We ran PET-OMAD-S (machine-learned potential) on phosphorus replacing germanium in ordered Sn0.4Ge0.2Si0.4 in #12 (1-in-6 replacement) and found that its substitution energy is -0.07 eV.

We ran r2SCAN + SOC on ordered ZnTe0.2Se0.8 in #119 and found that its undoped carriers of each sign (900 K) is 3.9e+15 per cm³.

We ran SevenNet-0 (machine-learned potential) on Ag2Ge4O9 in #29 and found that its bulk modulus is 40 GPa.

When CaSeO4 in I41/a (at 600 K) is calculated with DFT-r2SCAN, the lattice thermal conductivity within one 100 nm grain (a) is 2.3 W/(m K), the lattice thermal conductivity within one 100 nm grain (b) is 2.3 W/(m K) and the lattice thermal conductivity within one 100 nm grain (c) is 1.8 W/(m K).

We ran PET-MAD-S 1.6+D3(BJ) (machine-learned potential) on an isolated sheet of ordered BiSbS1.5Te1.5 in #10 (layer count 2) and found that its cleavage energy is 0.31 J/m2.

We ran DFT-r2SCAN on amorphous FeSiB alloy (atomic ratio Fe:Si:B = 69:17:14) (remark: a learned potential made the glass) and found that its density is 6.83 g/cm³.

We ran DFT-r2SCAN on Mg2NF in I41/amd and found that its rms displacement along one axis at 0 K (Mg) is 0.050 Å, its rms displacement along one axis at 0 K (N) is 0.052 Å and its rms displacement along one axis at 0 K (F) is 0.066 Å.

We ran DFT-r2SCAN on MoRu3 in P63/mmc and found that its root-mean-square Fermi velocity is 4.14 10⁵ m/s, its plasma frequency along a is 4.99 eV, its plasma frequency along b is 4.99 eV and its plasma frequency along c is 6.80 eV.

We ran PET-MAD-S 1.6 (machine-learned potential) on CaZnF5 in C2/c and found that its lowest optical phonon at the zone centre (negative if imaginary) is 47.40 cm⁻¹.

When copper cadmium gallium selenide (CuCd2GaSe4) in #121 is calculated with r2SCAN + SOC (remark: The undoped crystal's own electrons and holes change the coefficient by 10 μV/K or more up to 10¹⁸ per cm³ at 600 K and up to 10¹⁹ at 900 K, and the second set's often at heavier doping and lower temperature too. Those values, of which some even have their sign reversed, hang on the gap, and on giving electrons and holes the same relaxation time. r2SCAN usually makes a gap too narrow. HSE06 gives these bands a gap of 1.29 eV), the undoped Seebeck coefficient with scattering by density of states (300 K) is -901 μV/K, the undoped Seebeck coefficient with scattering by density of states (600 K) is -421 μV/K and the undoped Seebeck coefficient with scattering by density of states (900 K) is -258 μV/K.

We ran r2SCAN+U on manganese iron oxide (MnFeO3) in #73 and found that its shear modulus is 81 GPa and its Young's modulus is 212 GPa.

We ran DFT-r2SCAN on Cs2IF7 in #15 and found that its quadrupole coupling size (I) is 128 MHz and its highest NQR line (I) is 36.2 MHz.

When cubic SrMnO3 is calculated with DFT-r2SCAN, the volume is 11.0 Å³/atom. Measurements on SrMnO3 (P63/mmc) find a volume of 11.64 Å³/atom (diffraction).

When ordered Fr2Te0.5Se0.5 in #123 is calculated with r2SCAN + SOC, the valence spin splitting is 0.00 meV, the valence spin splitting coefficient α is 0.00 eV Å, the conduction spin splitting is 0.00 meV and the conduction spin splitting coefficient α is 0.00 eV Å.

We ran DFT-r2SCAN on mercury palladium fluoride (HgPd4F12) in #139 and found that its calculated band gap is 0.00 eV.

When barium cadmium oxide (BaCd2O3) in #71 is calculated with evGW0, the calculated band gap is 1.85 eV.